First-principles data

HSE06 hybrid DFT gives Mg3Ga3Si2SbO14 (P321) a volume of 11.1 Å³/atom. DFT (PBEsol) predicts that Na2SnMg2Te4 (C2/m) has a volume of 30.9 Å³/atom. GFN1-xTB (tight binding) predicts that Al2 Ga1 In1 P4 (I-4, tetragonal) has a volume of 22.7 Å³/atom. r²SCAN+rVV10 gives GdSc22NbTe12Se24 (Pm) a volume of 26.7 Å³/atom. r2SCAN meta-GGA gives Lu1 Mn4 Sc3 Si4 (Pm, monoclinic) a volume of 16.9 Å³/atom. r²SCAN+rVV10 predicts that S6 Si2 Zr1 (P2$_{1}$/c, monoclinic) has a volume of 23.1 Å³/atom. r²SCAN+D3(BJ) gives PdSnSe4 (C2/m) a volume of 23.3 Å³/atom. r2SCAN meta-GGA predicts that Cr1 Ni1 Pt14 (P4/mmm, tetragonal) has a volume of 14.9 Å³/atom. r2SCAN meta-GGA predicts that Nb1 O5 P1 (P4/nmm, tetragonal) (-0.8% equibiaxial strain in (100)) has a volume of 12.0 Å³/atom. As measured, unstrained Nb1 O5 P1 (P4/n) has a volume of 11.97 Å³/atom (diffraction). r²SCAN+rVV10 predicts that Li1 Sb3 Zr2 (P-4m2, tetragonal) has a volume of 22.8 Å³/atom. r2SCAN meta-GGA gives Ir1 La1 Pd1 Si2 (I-4m2, tetragonal) a volume of 17.9 Å³/atom. vdW-DF-C09 gives Sc2GeCl2 (R-3m) a volume of 21.5 Å³/atom. HSE06+D3 predicts that Sb1 Sc1 Te3 (R3m, rhombohedral) has a volume of 28.9 Å³/atom. DFT-LDA gives As3 Cu2 Sb1 Sn2 (C2, monoclinic) a volume of 24.5 Å³/atom. rev-vdW-DF2 gives rhombohedral graphite (C) (R-3m) (+2% uniaxial strain along [0001]) a volume of 8.9 Å³/atom. Experimentally, unstrained C (R-3m) has a volume of 8.74 Å³/atom (diffraction). DFT (PBEsol) gives Ca2SrO3 (P-3m1) a volume of 14.7 Å³/atom. DFT (PBEsol) predicts that Cs1 F6 H3 Tl2 (C2/m, monoclinic) has a volume of 20.2 Å³/atom. r2SCAN meta-GGA predicts that Bi2 Mn1 Zr6 (P-62m, hexagonal) has a volume of 22.7 Å³/atom. r²SCAN+U gives Be2 Cl8 Pu1 Rb1 (R-3, rhombohedral) a volume of 26.0 Å³/atom. PET-MAD-S 1.6 (machine-learned potential) gives Rb2NaZnF6 (Fm-3m) a volume of 14.8 Å³/atom. DFT (PBEsol) predicts that Ag1 Ba1 Pd1 Sr1 (F-43m, cubic) has a volume of 27.9 Å³/atom. HSE06 hybrid DFT predicts that Al1 Sc2 Zn1 (Fm-3m, cubic) has a volume of 19.1 Å³/atom. PET-OMAD-S (machine-learned potential) predicts that Ca1 Cd3 F8 (Pm-3m, cubic) has a volume of 13.1 Å³/atom. r2SCAN meta-GGA gives Al4 La2 Pd3 Sn1 (P-4m2, tetragonal) a volume of 20.6 Å³/atom. r2SCAN meta-GGA predicts that Ga1 Rh2 V1 (Pmmn, orthorhombic) has a volume of 13.6 Å³/atom. DFT (PBEsol) predicts that chalcopyrite MgGeP$_{2}$ (at 1.5 GPa) has a volume of 21.5 Å³/atom. DFT (PBEsol) gives Fe2 S3 (R-3, rhombohedral) a volume of 13.7 Å³/atom. MACE-MPA-0 (machine-learned potential) gives Al1 Ga2 N4 Sc1 (Amm2, orthorhombic) (+1.5% uniaxial strain parallel to [100]) a volume of 12.2 Å³/atom. r2SCAN meta-GGA gives HfZrTi2Ir2 (Imm2) (1 + 1 superlattice) a volume of 17.3 Å³/atom. r²SCAN+U+rVV10 predicts that Co1 F3 O2 Sn2 (Pc, monoclinic) has a volume of 14.3 Å³/atom. MS1 gives As3 P1 Si4 Ta2 V2 (I4mm, tetragonal) a volume of 14.8 Å³/atom. PET-MAD-S 1.6 (machine-learned potential) predicts that Ag6 Mg5 Pb1 (Immm, orthorhombic) has a volume of 18.9 Å³/atom.